When p-type carriers in F₁₇La₅Sr (P1, no. 1) is calculated with r2SCAN+SOC, the thermopower S with 1e+18 carriers/cm³ at 900 K is 843 uV/K, the thermopower S with 1e+19 carriers/cm³ at 900 K is 645 uV/K, the thermopower S with 1e+20 carriers/cm³ at 900 K is 447 uV/K and the thermopower S with 1e+21 carriers/cm³ at 900 K is 252 uV/K.
We ran Stillinger-Weber (force field) on Cd₃Hg₃S₄Se₂ (P3m1, no. 156) (remark: without LO-TO splitting) and found that its highest optical phonon frequency at Γ is 369 cm^-1.
We ran r2SCAN meta-GGA on AlCeRu (Pnma, no. 62) and found that its ρλ along the worst axis is 56.4 ×10⁻¹⁶ Ω m².
When Ir₂La₃Si₄ (C2/m, no. 12) is calculated with r2SCAN meta-GGA, the density of states at the Fermi level is 0.63 per eV per atom.
When VNiGa (I4mm) is calculated with r2SCAN meta-GGA, the R(450 nm) is 52 %, the R(550 nm) is 54 %, the R(633 nm) is 53 % and the R(650 nm) is 54 %.
We ran r2SCAN meta-GGA on NScZr₄ (C2/c, no. 15) and found that its ρλ along the worst axis is 32.9 ×10⁻¹⁶ Ω m².
When Ag₂O₄SiZn (Pc, no. 7) is calculated with r2SCAN meta-GGA, the nb is 2.001, the refractive index with the optical electric field at polar angle 20° from the z-axis and azimuthal angle 180° from the x-axis is 2.013 and the refractive index with the optical electric field at polar angle 70° from the z-axis and azimuthal angle 0° from the x-axis is 2.019.
When CsRbTe₃Zr (P2₁/c, no. 14) is calculated with r2SCAN meta-GGA, the mean sound velocity (Debye average) is 1.21 km s⁻¹, the longitudinal sound velocity along the fastest direction is 2.97 km s⁻¹, the minimum sound velocity over all directions is 0.65 km s⁻¹, the characteristic acoustic impedance of the polycrystalline material is 10.9 MRayl and the Cahill minimum thermal conductivity κ_min at 300 K is 0.22 W/(m K).
When Cd₈Hg₃S₁₂Sn (P1, no. 1) is calculated with HSEsol, the average volume per atom is 25.2 A^3/atom.
We ran SCAN on CaF₆Si (R-3, no. 148) (remark: doubtful) and found that its directionally averaged hole effective mass (harmonic mean) is 8.715 m_0.
We ran r2SCAN meta-GGA on Pb substituting for Pt in Ca2PtNiN (P4/mmm) (1 in 6) and found that its electronic density of states near the Fermi level (within about 0.4 eV) is 0.461 states/eV per atom.
We ran r2SCAN+rVV10 with HSE06 band edges on the magnesium self-interstitial (Mgᵢ) in MgSb₂Sr₂ (Cmc2₁, no. 36) (in the growth that favours it most) (remark: further charges may be stable) and found that its formation energy with the Fermi level at midgap is 0.22 eV.
When RuCuAl2 (P4/mmm) is calculated with r2SCAN meta-GGA, the Ru 4d PDOS at EF (states/eV/Ru atom) is 0.63, the Cu 3d PDOS at EF (states/eV/Cu atom) is 0.11 and the Al 3p PDOS at EF (states/eV/Al atom) is 0.22.
We ran r2SCAN+U on F₅KW (C2/c, no. 15) and found that its effective mass of electrons is 49.00 m_0.
We ran r2SCAN+SOC on p-type carriers in F₇Rb₃Si (P4/mbm, no. 127) (remark: The holes are so heavy that they may hop rather than move in bands, which the calculation assumes) and found that its thermopower S with 1e+18 carriers/cm³ at 600 K is 862 uV/K, its thermopower S with 1e+19 carriers/cm³ at 600 K is 664 uV/K, its thermopower S with 1e+20 carriers/cm³ at 600 K is 465 uV/K and its thermopower S with 1e+21 carriers/cm³ at 600 K is 265 uV/K.
We ran r2SCAN meta-GGA on Co₃Si (Fm-3m, no. 225) and found that its ΔHf is -0.24 eV per atom.
We ran r2SCAN+U+rVV10 on the (101) surface of LaCuO2 (P21/m) (remark: perhaps lowered by a distortion) and found that its surface energy is 0.36 J/m2.
We ran r2SCAN meta-GGA on FGe₄Na₅Nd₄O₁₆ (I-4, no. 82) and found that its wavenumber of the most intense Raman band is 800 cm^-1, its area fraction of the most intense Raman line in per cent is 17, its Raman efficiency (strongest line) is 49 ×10⁻⁹ per cm per sr, its Raman scattering efficiency integrated over the whole spectrum is 280 ×10⁻⁹ per cm per sr and its directionally averaged high-frequency permittivity is 3.19.
We ran r2SCAN+rVV10 on WMo3Se2S6 (P3m1) and found that its electric field gradient Vzz at W is -18.4 ×10²¹ V/m² and its ηQ(W) is 0.00.
We ran AM05 on AgAuCs₃I (I4/mmm, no. 139) and found that its ΔHf is -0.64 eV per atom.
When ErRu2P2 (I4/mmm) is calculated with r2SCAN meta-GGA, the C11 is 351 GPa, the C12 is 137 GPa, the C13 is 105 GPa, the C33 is 286 GPa, the C44 is 95.0 GPa and the C66 is 158 GPa.
When a (100)-oriented surface of BaCuPS₄ (I-4, no. 82) (10.1 Å film) is calculated with DFT (PBEsol), the surface ionisation energy is 4.96 eV.
We ran r2SCAN+rVV10 on GeMnS₃ (P6₃/mmc, no. 194) and found that its density ρ is 3.73 g/cm3, its formation energy ΔEcp relative to the most competing phases is 189 meV per atom, its cohesive energy is 3.85 eV per atom and its density of states at the Fermi energy is 0.17 per eV per atom.
We ran vdW-DF3-opt2 on PbSiO3 (P2/c) and found that its average volume per atom is 14.9 A^3/atom. Measurements on it find a volume of 14.93 Å³/atom (diffraction).
We ran r2SCAN+rVV10 shifted to the HSE06 gap on C₂₆H₂₈Cl₂CuN₄Se₄ (P-1, no. 2) and found that its static refractive index n(0) is 1.82, its optical dielectric constant is 3.32, its 589 nm refractive index is 1.87, its optical birefringence (λ → ∞) is 0.185, its optical birefringence at 589 nm is 0.204 and its constringence is 23.
When Ti2Ni2AlBi (I-42d) is calculated with HSE06 hybrid DFT (remark: doubtful: it includes the strain energy of another functional's geometry), the ΔHf is -0.48 eV per atom.
We ran r2SCAN shifted to the HSE06 gap on KPrPdO3 (C2/m) and found that its static refractive index n(0) is 2.15, its optical dielectric constant is 4.62, its 589 nm refractive index is 2.25, its optical birefringence (λ → ∞) is 0.283, its optical birefringence at 589 nm is 0.376 and its threshold energy for direct absorption of 1 per micrometer is 3.33 eV.
When a (110)-oriented surface of GaGe₂LiTe₆ (Cc, no. 9) is calculated with r2SCAN meta-GGA, the surface energy is 0.15 J/m2.
When AlCu₂La₂ (P4/mbm, no. 127) is calculated with r2SCAN meta-GGA, the interband ε2 at 0.5 eV is 68, the interband ε2 at 0.75 eV is 61, the interband ε2 at 1 eV is 44, the interband ε2 at 1.25 eV is 29, the interband ε2 at 1.5 eV is 22 and the interband ε2 at 2 eV is 16.
When CuO (P42/mmc) (+1.5% biaxial strain in the (100) plane) is calculated with HSE06 hybrid DFT, the wavenumber of the lowest-lying optical phonon at the Brillouin zone centre (negative if imaginary) is 169.3 cm^-1.
We ran r2SCAN+rVV10 on C7H17CoF3N5O6S (P21) and found that its distance between the nearest nitrogen and hydrogen atoms is 1.02 Å, its distance between the nearest carbon and hydrogen atoms is 1.09 Å, its distance between the nearest carbon and oxygen atoms is 1.24 Å, its distance between the nearest carbon and fluorine atoms is 1.34 Å, its distance between the nearest oxygen and sulfur atoms is 1.45 Å and its distance between the nearest cobalt and nitrogen atoms is 1.89 Å.
When Hf₃Ir₂Zn (P4/mmm, no. 123) is calculated with r2SCAN meta-GGA, the bare conduction-electron plasma energy Ep is 4.90 eV, the minimum unscreened plasma energy over polarizations is 3.14 eV, the energy of the lowest plasmon mode is 16.22 eV, the plasmonic quality factor −ε1/ε2 at 633 nm is 0.19, the solar absorptivity of the opaque material is 41 % and the daylight transmission at 10 nm thickness is 26 %.